Simulation summary

Calculations on C20H10N4O2 (P-1) with r2SCAN+rVV10 yield a shear modulus of 7.6 GPa, a Young's modulus of 20.0 GPa, a Poisson ratio of 0.32, a density of 1.60 g/cm³, a hydrostatic bulk modulus of 15.7 GPa and a universal anisotropy index of 15. With r2SCAN+rVV10, we obtain for HfTe4 (P4/mcc) a shear modulus of 25.2 GPa, a Young's modulus of 60.1 GPa, a Poisson ratio of 0.19, a density of 7.31 g/cm³, a hydrostatic bulk modulus of 32.2 GPa and a universal anisotropy index of 0.73. Calculations on cubic perovskite NiKF3 with r2SCAN+U yield a shear modulus of 46 GPa and a Young's modulus of 117 GPa. In experiments on it, the shear modulus is 45.6 GPa (VRH average of elastic constants of Rousseau et al.). Calculations on tetragonal GaZn4Sr2Si3 (P-4m2) with r2SCAN yield a shear modulus of 36.0 GPa, a Young's modulus of 92.2 GPa, a Poisson ratio of 0.28, a density of 5.10 g/cm³ and a hydrostatic bulk modulus of 69.7 GPa. Calculations on tetragonal Rh5Zr4Ca (P4/mmm) with r2SCAN yield a shear modulus of 39.4 GPa, a Young's modulus of 107 GPa, a Poisson ratio of 0.35, a density of 8.31 g/cm³, a hydrostatic bulk modulus of 122 GPa and a universal anisotropy index of 0.10. With r2SCAN, we obtain for monoclinic TaTi5N6 (C2/m) a shear modulus of 194 GPa and a Young's modulus of 481 GPa. With r2SCAN+rVV10, we obtain for monoclinic CrSbS3 (P21/m) a shear modulus of 21.0 GPa, a Young's modulus of 53.5 GPa, a Poisson ratio of 0.27, a density of 4.22 g/cm³, a hydrostatic bulk modulus of 33.6 GPa and a universal anisotropy index of 2.6. Calculations on hexagonal Ni5Te (P-62m) with r2SCAN yield a shear modulus of 61.5 GPa, a Young's modulus of 166 GPa, a Poisson ratio of 0.35, a density of 9.78 g/cm³, a hydrostatic bulk modulus of 181 GPa and a universal anisotropy index of 0.14. With r2SCAN, we obtain for orthorhombic Zn2Ag10Sr (Fmmm) a shear modulus of 23.1 GPa, a Young's modulus of 63.5 GPa, a Poisson ratio of 0.37, a density of 8.90 g/cm³, a hydrostatic bulk modulus of 83.7 GPa and a universal anisotropy index of 0.96. Calculations on tetragonal CaSr2BN3 (P4/mmm) with r2SCAN yield a shear modulus of 27.2 GPa, a Young's modulus of 73.0 GPa, a Poisson ratio of 0.34, a density of 3.85 g/cm³, a hydrostatic bulk modulus of 75.2 GPa and a universal anisotropy index of 3.1. With r2SCAN+rVV10, we obtain for orthorhombic Mn3Rb2S4 (Ibam) a shear modulus of 18.8 GPa, a Young's modulus of 47.3 GPa, a Poisson ratio of 0.26, a density of 3.56 g/cm³, a hydrostatic bulk modulus of 32.2 GPa and a universal anisotropy index of 0.10. In experiments on it, the density is 3.37 g/cm³ (orthorhombic, Cs2Mn3S4 type, single crystal, pycnometry). With r2SCAN, we obtain for triclinic Ca5As3O12F apatite a shear modulus of 38.0 GPa, a Young's modulus of 98.6 GPa, a Poisson ratio of 0.30, a density of 3.77 g/cm³, a hydrostatic bulk modulus of 79.6 GPa and a universal anisotropy index of 0.32. Measurements on Ca5As3O12F (svabite, P63/m) find a density of 3.708 g/cm³ (calculated from X-ray cell). With r2SCAN, we obtain for monoclinic Al6La4O15 (C2/c) a shear modulus of 32.6 GPa, a Young's modulus of 87.0 GPa, a Poisson ratio of 0.33, a density of 4.71 g/cm³, a hydrostatic bulk modulus of 82.8 GPa and a universal anisotropy index of 0.92. Calculations on CaZr4O9 (C2/m) with r2SCAN yield a shear modulus of 58.5 GPa, a Young's modulus of 156 GPa, a Poisson ratio of 0.33, a density of 5.24 g/cm³, a hydrostatic bulk modulus of 151 GPa and a universal anisotropy index of 1.3. Calculations on orthorhombic CuIr2La2Si3 (Amm2) with r2SCAN yield a shear modulus of 81.9 GPa, a Young's modulus of 203 GPa, a Poisson ratio of 0.24, a density of 8.94 g/cm³, a hydrostatic bulk modulus of 130 GPa and a universal anisotropy index of 0.14. Calculations on rhombohedral Pd4Mg2ScY (R-3m) with r2SCAN yield a shear modulus of 29.6 GPa, a Young's modulus of 80.7 GPa, a Poisson ratio of 0.37, a density of 7.04 g/cm³, a hydrostatic bulk modulus of 99.1 GPa and a universal anisotropy index of 0.39. With r2SCAN+rVV10, we obtain for rhombohedral PdSr4Se3 (R-3m) a shear modulus of 27 GPa and a Young's modulus of 68 GPa. With r2SCAN, we obtain for triclinic Li4P4O8N4H4·4H2O (P-1) a shear modulus of 21.2 GPa, a Young's modulus of 53.2 GPa, a Poisson ratio of 0.25, a density of 1.99 g/cm³, a hydrostatic bulk modulus of 34.8 GPa and a universal anisotropy index of 0.67. Calculations on BaCuTe2O7 (Ama2) with r2SCAN yield a shear modulus of 49.6 GPa, a Young's modulus of 126 GPa, a Poisson ratio of 0.27, a density of 6.09 g/cm³, a hydrostatic bulk modulus of 79.5 GPa and a universal anisotropy index of 1.7. With r2SCAN, we obtain for Sc8C2O (C2/m) a shear modulus of 50.2 GPa, a Young's modulus of 127 GPa, a Poisson ratio of 0.26, a density of 3.31 g/cm³, a hydrostatic bulk modulus of 87.4 GPa and a universal anisotropy index of 0.58. With r2SCAN, we obtain for rhombohedral Mg9YLa2 (R-3m) a shear modulus of 18.5 GPa, a Young's modulus of 47.9 GPa, a Poisson ratio of 0.29, a density of 3.03 g/cm³, a hydrostatic bulk modulus of 38.9 GPa and a universal anisotropy index of 0.39. With r2SCAN, we obtain for orthorhombic AlCuSc (Imma) a shear modulus of 65.1 GPa, a Young's modulus of 162 GPa, a Poisson ratio of 0.24, a density of 4.64 g/cm³, a hydrostatic bulk modulus of 106 GPa and a universal anisotropy index of 0.07. Calculations on rhombohedral Cu4MgSi2 (R-3m) with r2SCAN yield a shear modulus of 37.6 GPa, a Young's modulus of 100 GPa, a Poisson ratio of 0.34, a density of 5.75 g/cm³, a hydrostatic bulk modulus of 96.2 GPa and a universal anisotropy index of 4.4. With r2SCAN, we obtain for tetragonal PtCoZr4 (I422) a shear modulus of 23.0 GPa, a Young's modulus of 64.9 GPa, a Poisson ratio of 0.41, a density of 8.81 g/cm³, a hydrostatic bulk modulus of 122 GPa and a universal anisotropy index of 1.8.